Simulation summary

At the r²SCAN level, CuPtMg4 [I422] (remark: metallic, and in good metals electrons carry most of the heat) shows an electronic thermal conductivity LσT at 300 K (Wiedemann–Franz) of 95 W/m-K, a Pugh's ductility index (B/G) of 2.36, a longitudinal speed of sound of 4.59 km s⁻¹, a shear wave velocity of 2.39 km s⁻¹, a mean sound velocity v_m of 2.67 km s⁻¹, a Debye temperature θ_D of 302 K and a κ_min of 0.75 W/m-K.
According to r²SCAN, Ni2SrGe2 [I4/mmm] (remark: metallic, and in good metals electrons carry most of the heat) has an electronic thermal conductivity LσT at 300 K (Wiedemann–Franz) of 19 W/m-K, a Pugh's ductility index (B/G) of 1.82, a longitudinal speed of sound of 4.35 km s⁻¹, a shear wave velocity of 2.45 km s⁻¹, a mean sound velocity v_m of 2.72 km s⁻¹, a Debye temperature θ_D of 310 K and a κ_min of 0.75 W/m-K. Measurements on it find a Debye temperature of 287 K (ThCr2Si2-type body-centered tetragonal, ceramic, calorimetric, thermal relaxation calorimetry).
According to r²SCAN, IrRuMg4Ge2 [P-6m2] (remark: metallic, and in good metals electrons carry most of the heat) has an electronic thermal conductivity LσT at 300 K (Wiedemann–Franz) of 25 W/m-K, a Pugh's ductility index (B/G) of 1.84, a longitudinal speed of sound of 5.28 km s⁻¹, a shear wave velocity of 2.96 km s⁻¹, a mean sound velocity v_m of 3.30 km s⁻¹, a Debye temperature θ_D of 379 K and a κ_min of 0.93 W/m-K.